DFT results

| crystal | space group | case | method | result | experimental value |
|---|---|---|---|---|---|
| BaCdGeS4 | Fdd2 | - | r2SCAN+rVV10 | density 4.06 g/cm³; energy above competing phases -18 meV/atom; cohesive energy 4.05 eV/atom | density = 3.96 g/cm³ (orthorhombic, directly measured density) |
| Sr2CuZn4Ge3 | P-4m2 | - | r2SCAN | states at the Fermi level per eV per atom of its element (Sr 4d) 0.34; states at the Fermi level per eV per atom of its element (Cu 3d) 0.084; states at the Fermi level per eV per atom of its element (Zn 3d) 0.012; states at the Fermi level per eV per atom of its element (Ge 4s) 0.014; states at the Fermi level per eV per atom of its element (Ge 4p) 0.37 | - |
| CaCo4Sn6 | I-42m | - | r2SCAN | mean Bader basin volume (Ca) 13.6 Å³; mean Bader basin volume (Co) 14.4 Å³; mean Bader basin volume (Sn) 22.7 Å³ | - |
| V12PtSi3 | Pmmm | - | r2SCAN | bulk modulus 215 GPa | - |
| Cs2AgNpO6 | I4/mmm | - | r2SCAN | energy above hull 67 meV/atom; cohesive energy 4.42 eV/atom; density 6.55 g/cm³; formation energy with spin-orbit coupling -1.898 eV/atom | - |
| Ba(C2H2O4)(C2O4)·2H2O | C2/c | - | r2SCAN and r2SCAN+rVV10 | electronic permittivity 2.56; ionic permittivity 4.52; refractive index 1.60; birefringence 0.076; reflectance below the gap 0.053; electronic polarisability 17.1 Å³ per formula unit | - |
| Mn(HF2)2 | Fddd | - | r2SCAN+U | energy above hull 0.0 meV/atom; density 3.39 g/cm³ | - |
| Ni5SbTe2 | I4/mmm | - | r2SCAN+rVV10 | states at Fermi level with spin-orbit coupling 0.65 per eV per atom | - |
| LiYSn | Pnma | - | r2SCAN | energy of formation -0.77 eV per atom | - |
| Ga4TeSe3 | Cm | - | SevenNet-0+D3(BJ) (machine-learned potential) | energy of formation -0.52 eV per atom | - |
| Nb5ZnSn3 | P6_3/mcm | - | r2SCAN | colour CIELAB (L*) 76; colour CIELAB (a*) 0.00; colour CIELAB (b*) 4; colour CIELAB (C*) 4 | - |
| Hg0.886Zn0.114Se | F-43m | random substitutional alloy | r2SCAN+rVV10 | mixing energy 4.8 meV/atom; interaction parameter 0.094 eV per shared site; density 7.80 g/cm³; volume above Vegard's law -0.3 % | - |
| C28H34CdN6O10 | P-1 | - | r2SCAN+rVV10 | elastic constant (C44) 12.4 GPa; elastic constant (C55) 5.5 GPa; elastic constant (C66) 13.2 GPa; elastic constant (C14) 1.0 GPa; elastic constant (C15) 0.3 GPa; elastic constant (C16) 5.0 GPa | - |
| ZrTi2O6 | Cm | - | r2SCAN | bulk modulus 177 GPa | - |
| francisite-type BiCu3O2(SeO3)2I | - | - | r2SCAN+rVV10 | bulk modulus 63 GPa | - |
| NiSi2 | Fm-3m | - | r2SCAN | unscreened plasma energy of free electrons 5.37 eV; lowest plasmon 20.03 eV; sunlight absorbed by an opaque piece 47 %; daylight through a 10 nm film 26 %; mean interband ε2 from 800 to 2500 nm 19 | plasma energy = 4.6 eV |